With r2SCAN+rVV10, we obtain for WMo2Te2Se4 [P3m1] a heat of formation of -0.49 eV/atom. With PET-MAD-S 1.6 (machine-learned potential), we obtain for LiCaSb [P4/nmm] a heat of formation of -1.09 eV/atom. Calculations on calcium indium germanide (CaInGe) [C2/m] with optB86b-vdW (remark: doubtful: it includes the strain energy of another functional's geometry) yield a heat of formation of -0.49 eV/atom. Calculations on Cs3 O4 [Fdd2] with r2SCAN+rVV10 yield a heat of formation of -1.14 eV/atom. With DFT (r2SCAN), we obtain for As3 P1 Y4 [Cmmm] a heat of formation of -1.83 eV/atom. With DFT (r2SCAN), we obtain for barium cobalt oxide (Ba3Co10O17) [R-3m] a heat of formation of -1.66 eV/atom. With DFT-LDA, we obtain for titanium gold silicide (TiAuSi2) [P4/mmm] a heat of formation of -0.34 eV/atom. Calculations on tungsten molybdenum sulfide (WMoS4) [Amm2] with r2SCAN+rVV10 yield a heat of formation of -1.01 eV/atom. With DFT (r2SCAN), we obtain for barium rhodium antimonide (BaRh5Sb3) [Cmcm] a heat of formation of -0.60 eV/atom. Calculations on the Mg-Ir-Zn-Ga compound MgIr2ZnGa2 [P-3m1] with BEEF-vdW yield a heat of formation of -0.33 eV/atom. With DFT (r2SCAN), we obtain for the Ni-Cu-Al compound NiCu5Al4 [R-3m] a heat of formation of -0.31 eV/atom. Calculations on α-aluminum oxide hydroxide with vdW-DF3-opt2 yield a heat of formation of -2.48 eV/atom. In experiments on it, the formation enthalpy is -1000 kJ/mol, or -2.59 eV/atom (evaluated fit to measured solubilities and phase equilibria).